Calculations on Tl2MgO4 (Fd-3m) with HSE06 yield a volume of 13.9 Å³ per atom. Calculations on CsCl-type IrGa with r²SCAN yield a ΔE_f of -0.43 eV/atom. Experiment gives it a formation enthalpy of -86.6 kJ/mol (by direct synthesis calorimetry). With PBEsol, we obtain for MgGeN2 (P3m1) a ΔE_f of -0.49 eV/atom. Calculations on rhombohedral PbFe₂O₄ (R3̄) with r²SCAN+U yield a net spin moment of 0.00 μB per atom. With MS2, we obtain for fluorite-type barium fluoride (uniaxial strain ε = +1.5% along [110]) an electron band mass of 0.50 mₑ. With r²SCAN, we obtain for tetragonal ordered Ba₀.₅Sr₀.₅NbO₃ (P4/mmm) a smallest eigenvalue of the plasma frequency tensor of 4.62 eV, a flat-surface solar absorptance of 36 %, a plasmonic figure of merit −ε′/ε″ at 633 nm of 4.24, a R(633 nm) of 79 %, a daylight transmittance at a film thickness of 10 nm of 97 % and a reflectance difference between polarizations at 633 nm of 3 points. Calculations on tetragonal In₂BPAs₂ (I4̄m2) with SevenNet-0 (machine-learned potential) yield a c44 of 4.83 GPa, a Poisson's ratio (Voigt–Reuss–Hill average) of 0.411, an empirical-model Hv of 1.677 GPa, an aggregate compressional wave velocity V_P of 3.727 km s⁻¹, a transverse elastic wave velocity in the polycrystal of 1.450 km s⁻¹ and an elastic-constant Debye temperature T_D of 174.5 K. With r²SCAN, we obtain for SrLaCuCoO5 (Pmm2) a theoretical E_g of 0.47 eV.